compound  symmetry  system  experiment  functional  remark  result
SrCa2Pd2  P4/mbm, tetragonal  -  -  r²SCAN  -  volume 27 Å³ per atom
Ba2SrMgSe4  P2/m, monoclinic  -  -  PBEsol  -  volume 30 Å³ per atom
NaBa4B10O18BrF2  P21/c  -  volume = 12.35 Å³/atom (296 K, diffraction)  r²SCAN  -  volume 12 Å³ per atom
Mg3Ir3Zn2B  P-62m, hexagonal  -  -  r²SCAN  -  daylight through a 10 nm film 28 %; width of hyperbolic range 0.00 eV; mean interband ε2 from 800 to 2500 nm 23
Au5Al4  Immm, orthorhombic  -  -  r²SCAN  -  nearest neighbours (Au–Al) 2.68 Å; nearest neighbours (Au–Au) 2.72 Å
La3Cu3Bi4  I-43d, cubic  La-on-Cu antisite defect, in the growth that favours it most  -  r2SCAN+rVV10 with HSE06 band edges  further charges may be stable  formation energy with Fermi level in mid gap 5.17 eV
Fe2CuGa  P4/mmm, tetragonal  -  -  r2SCAN with spin–orbit coupling  -  orbital moments (spins along c, Cu) 0.002 μB; orbital moments (spins along a, Cu) 0.003 μB
Y2Pd  I4/mmm, tetragonal  -  -  r²SCAN  -  mean Bader basin volume (Pd) 31.3 Å³